Calculated properties

Formula	Space group	System	measured	Theory	Remark	Result
ZrSnS4	C2/m	-	-	r2SCAN+D3(BJ)	-	lattice constant a 13.33 Å; lattice constant b 3.654 Å; lattice constant c 6.410 Å; density 4.058 g/cm³; mean distance to the nearest neighbour 2.555 Å; β of the conventional cell 117.5 °
In3As2Sb	Cmc21, no. 36	-	-	r2SCAN meta-GGA	-	lattice constant a 4.418 Å; lattice constant b 22.92 Å; lattice constant c 7.263 Å; density 5.565 g/cm³; mean distance to the nearest neighbour 2.676 Å; shortest distance between two atoms 2.643 Å
strontium nickel germanide (Sr2NiGe)	R3m, no. 160	Si substitutional on Ge (SiGe), 1 in 7	-	r2SCAN meta-GGA	-	lattice constant a 4.216 Å; lattice constant c 24.62 Å; mean distance from the doped site to its 3 nearest neighbours 2.352 Å; change in volume per atom -0.470 %
HoGa2	Fd-3m	-	-	DFT (PBEsol)	doubtful: the cells may be in different spin or electronic states, so their differences needn't come from the stated change	lattice constant a 7.657 Å; density 9.006 g/cm³; mean distance to the nearest neighbour 2.863 Å; mean distance from Ho to its 16 nearest neighbours 3.210 Å
silver palladium oxide (Ag2PdO2)	Immm, no. 71	-	a = 3.008 Å (X-ray powder diffraction, on the paper's own axes)	PBE0	-	lattice constant a 3.022 Å; lattice constant b 4.507 Å; lattice constant c 10.243 Å
AgGaTe2	I-42d	-	a = 6.301, c = 11.96 Å (chalcopyrite, 298 K)	DFT (PBEsol)	-	lattice constant a 6.276 Å; lattice constant c 12.11 Å
high-temperature trivanadium pentoxide	C2/c, no. 15	at 5 GPa	V3O5 (P2/c) at ambient pressure: density = 4.73 g/cm³	r2SCAN meta-GGA	-	lattice constant a 9.967 Å; lattice constant b 4.945 Å; lattice constant c 6.963 Å; density 4.862 g/cm³; mean distance to the nearest neighbour 1.891 Å; shortest distance from V to its first shell of neighbours 1.816 Å
SnSi6C	Pm, no. 6	-1.5% biaxial strain in the (100) plane	-	r2SCAN meta-GGA	-	lattice constant a 6.155 Å; lattice constant b 3.621 Å; lattice constant c 6.502 Å; density 3.429 g/cm³; mean distance to the nearest neighbour 2.149 Å; shortest distance from Sn to its first shell of neighbours 2.536 Å
copper(III) oxide	Cmmm, no. 65	Ni substitutional on Cu (NiCu) (site 2 of 3), 1 in 12	-	r2SCAN meta-GGA	-	lattice constant a 7.297 Å; lattice constant b 9.411 Å; lattice constant c 2.861 Å; mean distance from the doped site to its 4 nearest neighbours 1.788 Å; change in volume per atom -0.588 %
Pb2SnS3	Amm2	-1.5% uniaxial strain along [001]	-	r2SCAN+rVV10	-	lattice constant a 12.60 Å; lattice constant b 4.114 Å; lattice constant c 11.51 Å; density 7.002 g/cm³; mean distance to the nearest neighbour 2.645 Å; shortest distance from Sn to its first shell of neighbours 2.523 Å
intermetallic BaPt2In	P63/mmc, no. 194	Rb substitutional on Ba (RbBa), 1 in 8	-	r2SCAN meta-GGA	-	lattice constant a 4.659 Å; lattice constant c 11.19 Å; mean distance from the doped site to its 14 nearest neighbours 3.688 Å; change in volume per atom 0.977 %
Ta2TiSiC4	R3m, no. 160	-	-	r2SCAN meta-GGA	-	lattice constant a 3.074 Å; lattice constant c 30.22 Å; density 9.789 g/cm³; mean distance to the nearest neighbour 2.135 Å
Zr2PbGeS6Se2	Cm	-	-	r2SCAN+D3(BJ)	-	lattice constant a 14.25 Å; lattice constant b 3.684 Å; lattice constant c 10.82 Å; density 4.753 g/cm³; mean distance to the nearest neighbour 2.387 Å; β of the conventional cell 90.42 °
cesium beryllium chloride (CsBeCl3)	C2/m, no. 12	Br substitutional on Cl (BrCl) (3-fold site), 1 in 18	-	HSE06 hybrid DFT	-	lattice constant a 11.67 Å; lattice constant b 9.062 Å; lattice constant c 5.753 Å; mean distance from the doped site to its 2 nearest neighbours 2.256 Å; change in volume per atom 0.760 %
intermetallic GdPd3	Pm-3m, no. 221	-	a = 4.085 Å (304 K, X-ray diffraction)	vdW-DF2	-	lattice constant a 4.287 Å
ilmenite-type sodium manganese trichloride	-	-	a = 6.591, c = 18.627 Å (diffraction), density = 2.62 g/cm³ (ilmenite type, 293 K, immersion in toluene)	DFT (PBEsol)	-	lattice constant a 6.523 Å; lattice constant c 18.50 Å; density 2.694 g/cm³; mean distance to the nearest neighbour 2.534 Å; mean distance from Na to its 6 nearest neighbours 2.801 Å
intermetallic Ti2In	I4/mmm, no. 139	-	-	r2SCAN meta-GGA	-	lattice constant a 3.330 Å; lattice constant c 9.933 Å
magnesium germanium phosphide	I-42d, no. 122	Sn substitutional on P (SnP), 1 in 16	-	r2SCAN meta-GGA	-	lattice constant a 5.805 Å; lattice constant c 10.72 Å; mean distance from the doped site to its 4 nearest neighbours 2.697 Å; change in volume per atom 2.382 %
strontium bismuth niobate	Cmc21, no. 36	-	a = 25, b = 5.506, c = 5.506 Å (diffraction, on the paper's own axes)	r2SCAN meta-GGA	-	lattice constant a 24.981 Å; lattice constant b 5.573 Å; lattice constant c 5.591 Å
calcium tin sulfide (CaSnS3)	Pm-3m, no. 221	at 12 GPa	-	r2SCAN meta-GGA	-	lattice constant a 4.745 Å; density 3.962 g/cm³; mean distance to the nearest neighbour 2.569 Å; mean distance from the Ca site to its 12 nearest neighbours 3.355 Å
rock salt neptunium monotelluride	-	-	a = 6.198 Å (300 K)	DFT (PBEsol)	-	lattice constant a 6.103 Å; density 10.66 g/cm³; mean distance to the nearest neighbour 3.051 Å
BaMoSbO6	P312	-	-	r2SCAN meta-GGA	-	lattice constant a 5.373 Å; lattice constant c 5.632 Å
red lead	Pbam, no. 55	Zn substitutional on Pb (ZnPb) (site 2 of 2), 1 in 12	-	r2SCAN meta-GGA	-	lattice constant a 7.036 Å; lattice constant b 9.885 Å; lattice constant c 3.443 Å; mean distance from the doped site to its 6 nearest neighbours 2.392 Å; change in volume per atom 0.345 %
intermetallic NbMoCo4	P-6m2, no. 187	Ir substitutional on Co (IrCo) (site 2 of 3), 1 in 24	-	r2SCAN meta-GGA	-	lattice constant a 4.772 Å; lattice constant c 7.753 Å; mean distance from the doped site to its 6 nearest neighbours 2.467 Å; change in volume per atom 5.919 %